In [#139] (+0.5% biaxial strain in the (110) plane) was studied in r2SCAN, where its electron-phonon coupling constant λ equals 1.218 and its mean free path le of conduction electrons at 300 K equals 7.361 nm. In experiments on unstrained In (fct, I4/mmm), the electron–phonon coupling constant is 0.834 (tunnelling spectroscopy).

Within r²SCAN+rVV10, 1T'''-MoS2 is found to have a net magnetic moment μ of 0.00 μB/atom.

U3Fe2C5 [#139] was studied in r2SCAN, where its mass per unit volume equals 11.82 g/cm3, its formation energy with respect to competing phases equals 43 meV per atom, its cohesive energy (E_coh) equals 6.54 eV atom⁻¹ and its electronic density of states at the Fermi level N(EF) equals 0.90 per eV per atom.

Within r²SCAN+rVV10, Cs2InBSe6 [#1] is found to have a net magnetic moment μ of 0.00 μB/atom.

ilmenite-type LiAsO3 [#148] was studied in HSE06, where its calculated minimum direct energy gap equals 6.22 eV, its mass per unit volume equals 4.53 g/cm3 and its formation energy with respect to competing phases equals -23 meV per atom. Experiment gives LiAsO3 (C2/c) a density of 3.66 g/cm³ (single crystal, pycnometry).

tetragonal PdO (at 15 GPa) was studied in PBE, where its V/N equals 12.0 Å3/atom. Experimentally, PdO (P42/mmc) at ambient pressure has a volume of 12.23 Å³/atom (diffraction).

Within HSE06@PBE, Al2BSb3 [I-4m2] is found to have a calculated direct band gap of 0.685 eV.

Within LDA, wurtzite CdS is found to have a calculated bandgap energy of 0.93 eV. Experimentally, it has a band gap of 2.41 eV (wurtzite, 300 K).

NaN3 [R-3m] (at 9 GPa) was studied in HSE06@PBE, where its calculated bandgap energy equals 4.83 eV.

Within r²SCAN+rVV10, YScH2Br4 [#6] is found to have a V/N of 20.7 Å3/atom.

α-B6O (-3% biaxial strain in the (0001) plane) was studied in PBE+D3 (remark: doubtful), where its hole effective mass mh* harmonically averaged over directions equals 0.572 m₀.

Within HSE06, AgCuI2 [#156] is found to have a calculated minimum direct energy gap of 2.50 eV.

Within LDA, the (10-10) facet of MnZnSe2 [#164] (6.5 Å film) (remark: doubtful: it includes the strain energy of another functional's geometry) is found to have a surface energy per unit area of 0.58 J/m2.

perovskite GdCrO3 was studied in r²SCAN+U, where its mass per unit volume equals 7.63 g/cm3 and its formation energy with respect to competing phases equals -76 meV per atom. Experiment gives it a density of 7.662 g/cm³ (perovskite, from unit-cell volume).

NaBaSeF [P4/nmm] was studied in HSE06, where its calculated minimum direct energy gap equals 3.86 eV.

AgNCO [R3m] (on the lattice of NaNCO) was studied in PBEsol, where its CBM effective mass equals 0.69 m₀.

Rb2KFeF5 [#46] was studied in r²SCAN+U, where its largest atomic magnetic moment equals 3.46 μ_B, its Js equals 0.00 T and its energy gain of the FM state over the most stable alternative spin configuration equals -27 meV per magnetic atom.

Within HSE06+D3, InSbO2 [#74] is found to have a calculated bandgap energy of 0.00 eV.

Within PBEsol, InSnTe [#156] (wavelength: 300, thickness: 10) is found to have a smallest eigenvalue of the plasma frequency tensor of 6.66 eV, a reflectance R at λ = 300 nm of 65 %, a Q_LSP (−ε′/ε″) at 300 nm of 1.43, a color coordinate L* of 90, an a* value of 3 and a CIELAB yellow-blue coordinate b* of 2.

Within vdW-DF-cx, LiTi2S4 [#164] is found to have a net magnetic moment μ of 0.00 μB/atom.

HfAu2 [#139] (no spin) was studied in r2SCAN, where its E_f equals -0.59 eV atom⁻¹.

In2NP [R3m] was studied in PET-OMAD-S (machine-learned potential), where its E_f equals 0.06 eV atom⁻¹.

Within r2SCAN, B19 WIr (+0.75% biaxial strain in the (001) plane) is found to have a DOS within ~0.2 eV of EF of 0.587 states/eV per atom, a mean Fermi velocity ⟨vF⟩ of 6.024 10⁵ m/s, a direction-averaged ωp of 6.614 eV, a ρ0λ averaged over transport directions of 7.610 10⁻¹⁶ Ω m², a strain energy of 3.895 meV per atom and a ⟨σ∥⟩ (tension positive) of 5.528 GPa.

LiAg2Al [#225] was studied in PET-OMAD-S (machine-learned potential), where its V/N equals 15.2 Å3/atom. When LiAg2Al (Fm-3m) is measured, the volume is 15.74 Å³/atom (diffraction).

Within r2SCAN, LiAlF4 [#36] is found to have an E_f of -3.59 eV atom⁻¹.

Within PBEsol, Ca2Ge2Bi [P4/mbm] is found to have a mass per unit volume of 5.77 g/cm3 and an electronic density of states at the Fermi level N(EF) of 0.25 per eV per atom.

Within isotropic Eliashberg theory in PBEsol, Pb4As3 [R-3m] is found to have a Tc (isotropic Migdal–Eliashberg) of 0.3 K.

Within r2SCAN, TlCl [Fm-3m] is found to have a mass per unit volume of 5.98 g/cm3, a formation energy with respect to competing phases of 7 meV per atom and a cohesive energy (E_coh) of 2.86 eV atom⁻¹. When TlCl (Fm-3m) is measured, the density is 6.37 g/cm³ (NaCl structure). When TlCl (Pm-3m) is measured, the cohesive energy is 508 kJ/mol (heats of formation).

MgZnTe2 [#115] was studied in r²SCAN+rVV10, where its mass per unit volume equals 4.66 g/cm3, its formation energy with respect to competing phases equals 21 meV per atom and its cohesive energy (E_coh) equals 2.89 eV atom⁻¹.

Within PBEsol, α-GeTe [R3m] (-2% uniaxial strain along [1-100]) is found to have a polycrystalline shear modulus in the Voigt-Reuss-Hill approximation of 33.88 GPa, a Young's modulus (Voigt–Reuss–Hill average) of 81.28 GPa, a strain energy of 2.609 meV per atom, a stress along the uniaxial loading direction (positive for tension) of -1.577 GPa, an isotropic Poisson ratio (VRH) of 0.200 and an isotropic aggregate VP of 3.758 km s⁻¹. When unstrained GeTe (R3m) is measured, the shear modulus is 23.4 GPa (ultrasonic pulse-echo time of flight). When unstrained GeTe (rhombohedral, R3m) is measured, the Young's modulus is 58.5 GPa (ceramic, 300 K, derived from ultrasonic sound velocities), the Poisson's ratio is 0.25 (ceramic, 300 K, derived from ultrasonic sound velocities) and the longitudinal speed of sound is 3.384 km/s (ceramic, 300 K, ultrasonic flaw detector).

Within rev-vdW-DF2, (BrCl)(Cl2)(ICl3) [P1] is found to have a mass per unit volume of 2.94 g/cm3.

Hf2TaC2N [#156] was studied in PBEsol, where its V/N equals 11.6 Å3/atom.